Calculated properties

1. HfSiO4 (I41/amd), Ti on Hf's site next to a vacancy of Si: HSE (remark: Ti_Hf–v_Si can rearrange into a lower defect) metastable double acceptor level (−1/−2) above Ev 3.19 eV, metastable double acceptor level (−1/−2) below Ec 4.05 eV, metastable triple acceptor level (−2/−3) above Ev 2.63 eV, metastable triple acceptor level (−2/−3) below Ec 4.61 eV
2. Li2Zr2TaN5 (C2/m): r²SCAN calculated direct gap Eg^dir 1.47 eV
3. LaPd2Au (R-3m): r²SCAN worst-axis ρ0λ 28.2 ×10⁻¹⁶ Ω m²
4. Pt2Mg4La (P4_2/mnm): r²SCAN lightness in the CIE L*a*b* color space 83, a* 0.00, b* value 5, C* value in CIELAB color space 5
5. InRhLa4Ge4 (C2/m): r²SCAN elastic tensor component C44 53.7 GPa, elastic tensor component C55 26.4 GPa, elastic tensor component C66 50.2 GPa, elastic tensor component C15 -0.6 GPa, elastic tensor component C25 0.6 GPa, elastic tensor component C35 -4.4 GPa
6. Y2ZrP3 (I4/mmm): r²SCAN Y 4d contribution to N(EF) in states per eV per Y atom 0.26, Zr 4d contribution to N(EF) in states per eV per Zr atom 0.63, P 3p contribution to N(EF) in states per eV per P atom 0.097
7. Ga4Mn (Im-3m), under an applied pressure of 2 GPa: r²SCAN lattice constant a 5.532 Å, D_calc 6.551 g cm⁻³, mean nearest-neighbor separation 2.395 Å, shortest bond length from Ga to its first coordination sphere 2.395 Å, distance from gallium to the furthest atom in its first coordination sphere 2.395 Å, relative volume change -2.156 %; vs measured: Ga4Mn (cubic PtHg4 type, Im-3m) at ambient pressure: a = 5.596 Å (300 K, powder X-ray diffraction)
8. WTeO6 (R-3), at 300 K: r²SCAN intragranular κ_lat along the a axis (grain size 100 nm) 16 W m⁻¹ K⁻¹, κL ∥ b (within one 100 nm grain) 16 W m⁻¹ K⁻¹, κL along c in a single 100 nm grain 20 W m⁻¹ K⁻¹
9. Y3Rh2Ag (P4/mmm): GGA-PBEsol minimum optical phonon frequency ω_min at the Γ point (imaginary modes negative) 60.06 cm^-1
10. VCaBaF6 (P-31c): r2SCAN + SOC spin contribution to the magnetization 0.22 T
11. Cs3NpO4(OH)2·3H2O (C2/c), (11-1) surface, ending in H over 2 Cs, CsO2, O, OH, 2 H, O3H, H, H and O2H, from the bulk band edges: HSE surface electron affinity (EA) 2.01 eV
12. TiPb15O17 (Pmm2), 300 K: r2SCAN+rVV10 κL 3.7 W m⁻¹ K⁻¹, κL (isotopically pure) 3.7 W m⁻¹ K⁻¹, phonon thermal conductivity κph in grains of size 100 nm 2.9 W m⁻¹ K⁻¹, lattice component of thermal diffusivity 1.9 mm²/s, volumetric heat capacity at constant volume 1.93 MJ/(m³ K), heat-capacity-weighted mean anharmonic linewidth relative to frequency (%) 3.2
13. isokite (CaMgPO4F): Boltzmann equation in r2SCAN off-diagonal share of the lattice thermal conductivity at 300 K from r2SCAN Boltzmann transport 32.34 %, κL anisotropy (max/min) at 300 K from the r²SCAN phonon BTE 1.15, lattice thermal conductivity along the least conductive direction at 300 K (BTE, r2SCAN) 1.85 W m⁻¹ K⁻¹, ⟨Γ/ω⟩ (phonon BTE, r2SCAN, 300 K) 7.72 %, Tr(κL)/3 (r2SCAN, T = 300 K) 2.02 W m⁻¹ K⁻¹
14. SnZnIr2 (I4/mmm): r²SCAN intraband plasma frequency 6.66 eV, Fermi-surface rms average of vF 10.1 ×10⁵ m/s, resistivity–mean free path product (ρλ) 11.4 ×10⁻¹⁶ Ω m², minimum plasma frequency 5.86 eV, ωp,max 8.02 eV, ρλ product along the best axis 7.45 ×10⁻¹⁶ Ω m²
15. Mn2VO3(PO4) (Cm): r2SCAN+U average self-force constant of Mn 134 N/m, average self-force constant of V 730 N/m, average self-force constant of P 949 N/m, average self-force constant of O 288 N/m
16. Au3Zr (Pmmn): r²SCAN unscreened plasma energy of the conduction electrons 4.41 eV, smallest eigenvalue of the unscreened plasma frequency tensor 3.63 eV, lowest plasmon energy ħω_pl 11.94 eV, fraction of incident sunlight absorbed by an opaque specimen 45 %, fraction of daylight transmitted by a 10-nm-thick film 27 %, width of the hyperbolic region 0.00 eV